{"compound": "MoMnIrGe", "space_group": "No. 216", "method": "DFT-PBEsol", "remark": "doubtful", "volume [Å³ per atom]": 14}
{"compound": "Ti3Ir4Zn", "space_group": "Pmma", "method": "DFT-r2SCAN", "volume [Å³ per atom]": 15}
{"compound": "O2IF", "space_group": "No. 9", "method": "r2SCAN+D3(BJ)", "remark": "doubtful: two programs disagree under rev-vdW-DF2", "volume [Å³ per atom]": 15}
{"compound": "HgRuBr2F4", "space_group": "No. 12", "method": "r2SCAN+rVV10", "volume [Å³ per atom]": 18}
{"compound": "zeta′-Au5Sn", "system": "pressurized to 10 GPa", "method": "PET-OMAD-S (machine-learned potential)", "volume [Å³ per atom]": 17, "lab value": "Au5Sn (R32) at ambient pressure: volume = 17.88 Å³/atom (diffraction)"}
{"compound": "MgSiP2 (magnesium silicon phosphide)", "space_group": "No. 92", "method": "DFT-r2SCAN", "volume [Å³ per atom]": 22, "lab value": "MgSiP2 (I-42d): volume = 20.65 Å³/atom (diffraction)"}
{"compound": "Nb2V2N5", "space_group": "No. 8", "method": "PET-MAD-S 1.6 (machine-learned potential)", "volume [Å³ per atom]": 10}
{"compound": "Ac2HfN2Se2", "space_group": "No. 139", "method": "mBEEF", "volume [Å³ per atom]": 21}
{"compound": "Sc2S3 (scandium(III) sulfide)", "space_group": "No. 70", "system": "pressurized to 0.5 GPa", "method": "PET-OMat-S (machine-learned potential)", "volume [Å³ per atom]": 21}
{"compound": "SrPbTeO6", "space_group": "No. 149", "method": "DFT-HSE06", "volume [Å³ per atom]": 15}
{"compound": "KYS2", "space_group": "R-3m", "method": "r2SCAN+D3(BJ)-ATM", "volume [Å³ per atom]": 25, "lab value": "volume = 25.54 Å³/atom (293 K, diffraction)"}
{"compound": "Nb3MoC4", "space_group": "No. 166", "method": "BEEF-vdW", "volume [Å³ per atom]": 11}
{"compound": "Y2InO", "space_group": "No. 166", "method": "SG4", "volume [Å³ per atom]": 20}
{"compound": "CdHSF", "space_group": "Pmn21", "method": "r2SCAN+rVV10", "volume [Å³ per atom]": 18}
{"compound": "CeNiBeP2", "space_group": "No. 119", "method": "DFT-r2SCAN", "volume [Å³ per atom]": 15}
{"compound": "CoGa2O5", "space_group": "No. 12", "method": "r2SCAN+U", "volume [Å³ per atom]": 11}